Simulation summary

Rh3BiO6 (#65) by r²SCAN → reflectivity at 450 nm 37 %, reflectivity at 550 nm 36 %, reflectivity at 633 nm 28 %, reflectivity at 650 nm 27 %
Mg2Zr2TeO12B2 (#5) by HSE → computed minimum direct energy gap 5.40 eV, computed SOC-corrected band gap 5.17 eV
CrFe3Al2 (Cmmm), (021) surface, ending in half a plane of Al over Fe by r²SCAN → outward relaxation of surface Al atoms relative to the slab center -0.07 Å
InPrO3 perovskite by HSE → optical permittivity ε_opt 4.20, refractive index 2.05, birefringence Δn 0.043, normal-incidence reflectance below the band gap 0.118, αel 8.55 Å³ per formula unit
VSc3O4Br4 (#42), at 1.5 GPa by CHGNet 0.3.0+D3(BJ) (machine-learned potential) → minimum optical phonon frequency ω_min at the Γ point (imaginary modes negative) 23.40 cm-1
Au3MoTi4 (#123) by r²SCAN → interband ε2 at 0.5 eV 81, interband ε2 at 0.75 eV 41, interband ε2 at 1 eV 29, interband ε2 at 1.25 eV 24, interband ε2 at 1.5 eV 21, interband ε2 at 2 eV 21
TlVF6 (R-3m) by GGA-PBEsol → atomic volume 15.5 Å^3/atom
Fe3Na5Sb2O10 (#1) by r2SCAN+U (remark: the magnetic order is undecided) → largest site-resolved magnetic moment 3.43 Bohr magnetons, volume magnetization μ0M 0.20 T, FM stabilisation energy against the most favourable competing order -14 meV per magnetic atom
UIn2PbBr8 (#2) by r2SCAN+U → average Bader charge of Pb 1.22 e, average Bader charge of In 0.76 e, average Bader charge of U 2.24 e, average Bader charge of Br -0.62 e
(010) Al2MgGeN4 surface (#31) by r²SCAN → surface energy per unit area 1.99 J m⁻²
AgNiPd6 (#123), neutral Pd vacancy (next to 4 Ag and 8 Pd), 32-atom cell, from the pure elements by HSE (remark: doubtful: it includes the strain energy of another functional's geometry) → ΔEf 0.38 eV
As0.05Te0.49Se0.46 glass by r2SCAN+rVV10 (remark: a learned potential made the glass; this method failed its lab check; its conductivities tend to be low) → κAF(300 K) 0.138 W/(m·K), α(300 K) 0.114 mm²/s
Bi4CaS7 (#8), hole-type charge carriers by r2SCAN + SOC (remark: The undoped crystal's own electrons and holes change the coefficient by 10 μV/K or more up to 10¹⁹ per cm³ at 900 K, and the second set's often at heavier doping and lower temperature too. Those values, of which some even have their sign reversed, hang on the gap, and on giving electrons and holes the same relaxation time. r2SCAN usually makes a gap too narrow. HSE06 gives these bands a gap of 1.00 eV) → largest ratio of power factor to scattering time at 300 K 11 ×10¹⁰ W/(m K² s), largest ratio of power factor to scattering time at 600 K 18 ×10¹⁰ W/(m K² s), largest ratio of power factor to scattering time at 900 K 22 ×10¹⁰ W/(m K² s)
PbTiCa2O6 (#225) by r²SCAN (remark: doubtful) → hole effective mass mh* harmonically averaged over directions 1.174 m_0
Al4CuPt5 (#123) by r²SCAN → formation energy from the elements -0.89 eV/atom
IrPtSe4 (#10) by r2SCAN+rVV10 → interband ε2 at 0.5 eV 17, interband ε2 at 0.75 eV 21, interband ε2 at 1 eV 29, interband ε2 at 1.25 eV 20, interband ε2 at 1.5 eV 15, interband ε2 at 2 eV 16
CaGe2O5 (P-1), interstitial Ge, in the growth that favours it most by r2SCAN with HSE06 band edges (remark: further charges may be stable) → formation energy at the VBM for charge state +4 -5.97 eV, formation energy at the VBM for charge state +3 -3.25 eV, formation energy at the VBM for charge state +1 2.45 eV, formation energy at the VBM for charge state 0 5.92 eV
monoclinic B4C(010) contacted by face-centered cubic Ag(111) by r2SCAN+rVV10 with HSE06 band edges (remark: this method failed a lab check: a barrier's change between two metals on one substrate) → barrier height ΦBn 2.40 eV, barrier height ΦBp 1.38 eV
AgScSe2 (#113) by LDA (remark: without LO-TO splitting) → maximum zone-center phonon frequency (no LO-TO splitting) 224 cm-1
RhZrAs (#216), at 600 K by r²SCAN → phonon frequency below which 50% of the heat is carried 101 cm-1, phonon frequency below which 90% of the heat is carried 168 cm-1
rock-salt MnN by r²SCAN → formation energy from the elements -0.59 eV/atom
C4H4CoN2O6V2 (#15) by r2SCAN+rVV10 → atomic volume 10.6 Å^3/atom; vs experiment: volume 10.98 Å³/atom (293 K, diffraction)
Y2ScFe9 (R-3m) by r²SCAN → stiffness matrix element C11 181 GPa, stiffness matrix element C12 82.1 GPa, stiffness matrix element C13 67.4 GPa, stiffness matrix element C33 224 GPa, stiffness matrix element C44 44.2 GPa, stiffness matrix element C14 5.0 GPa
RbLuS2 (R-3m), at 600 K by r2SCAN+rVV10 → heat-carrier mean free path (median) 13 nm, median phonon group velocity (heat-carrying modes) 2.0 km s⁻¹, median relaxation time of heat-carrying phonons 6.3 ps